Q: What does r2SCAN+rVV10 give for CsCaBi (space group P4/nmm)?
A: The volume is 44.4 Å³ per atom.

Task: estimate the DFT (r2SCAN) result for tetragonal AgPtRe (space group P4/nmm, No. 129) (nonmagnetic calculation).
Answer: volume 15.6 Å³ per atom

Task: estimate the DFT (r2SCAN) result for CuScS2 (space group P3m1).
Answer: volume 18.1 Å³ per atom
Measurements on it find a volume of 18.40 Å³/atom (diffraction).

Q: What does SCAN+rVV10 give for tetragonal AsF5Na2 (space group I4mm, No. 107)?
A: The volume is 12.7 Å³ per atom.

Task: estimate the PBEsol+D3 result for Cs2MgH4 (space group I4/mmm) (-2.4% biaxial strain in the (100) plane).
Answer: volume 17.5 Å³ per atom
When unstrained Cs2MgH4 (Pnma) is measured, the volume is 23.59 Å³/atom (diffraction).

Q: What does DFT (r2SCAN) give for monoclinic NaP2PrS6 (space group P2_1/c, No. 14)?
A: The volume is 22.9 Å³ per atom.
When it is measured, the volume is 22.27 Å³/atom (298 K, diffraction).

Task: estimate the PBEsol+D3(BJ) result for vacancy-ordered double perovskite rubidium hexabromotellurate (space group Fm-3m, No. 225).
Answer: volume 30.8 Å³ per atom

Task: estimate the DFT (r2SCAN) result for orthorhombic BiCuS2 (space group Pnma, No. 62) (P = 1.5 GPa).
Answer: volume 21.5 Å³ per atom
Measurements on BiCuS2 (Pnma) at ambient pressure find a volume of 21.81 Å³/atom (diffraction).

Task: estimate the DFT-PBEsol result for tetragonal CaIn2Ir2 (space group I4/mmm, No. 139).
Answer: volume 21.2 Å³ per atom

Q: What does DFT (r2SCAN) give for monoclinic HfO8Ta2Zn (space group C2/c, No. 15)?
A: The volume is 11.6 Å³ per atom.

Q: What does r2SCAN+rVV10 give for rhombohedral BrH2Y (space group R-3m, No. 166)?
A: The volume is 15.6 Å³ per atom.

Task: estimate the PET-OMAD-S+D3(BJ) (machine-learned potential) result for TeS2 (space group C2) (remark: doubtful: it relaxed to a cell whose proportions differ from the given one's by over 8%).
Answer: volume 22.3 Å³ per atom